DFT results

We ran WC on Ga substituting for Hg in Mg2CdHgTe4 in P3m1 (1 in 4) (remark: doubtful: the moment doesn't fit the electron count, so bands are partly filled on this k-mesh) and found that its total magnetization of the cell is 0.556 μB and its largest atomic spin magnetic moment is 0.120 μB.
We ran r2SCAN on tetragonal Ga3Ru in P4_2/mnm and found that its average net Bader charge per Ru atom is -0.94 e and its average net Bader charge per Ga atom is 0.31 e.
When Au2ZnSnSe3S in Cm is calculated with r2SCAN0, the computed minimum vertical band gap is 1.383 eV.
When tetragonal Rh4TiSc3 in P4/mmm is calculated with r2SCAN, the dip position in the reflection spectrum is 480 nm and the reflectivity at the dip is 35 %.
We ran r2SCAN on orthorhombic AlAuNb4 in Cmmm and found that its g(EF) is 0.77 per eV per atom.
We ran r2SCAN on Tl2SrNb6Cl18 in R-3 and found that its niobium electric field gradient (Vzz) is -7.86 ×10²¹ V/m², its asymmetry parameter of the electric field gradient at Nb is 0.04, its magnitude of the Nb quadrupole coupling constant is 60.8 MHz and its highest NQR transition frequency for Nb is 10.1 MHz.
When alpha-silver aluminate is calculated with HSE06, the computed widest band gap in the vicinity of the Fermi level is 2.810 eV and the computed highest occupied to lowest unoccupied eigenvalue gap is 2.810 eV. As measured, it has a band gap of 3.2 eV (3-layer polytype, powder, diffuse reflectance).
When a Sr-on-Cu antisite defect in tetragonal CuSrTeF in P4/nmm (in the growth that favours it most) is calculated with r2SCAN with HSE06 band edges, the energy of defect formation with the Fermi level at the gap centre is 3.98 eV.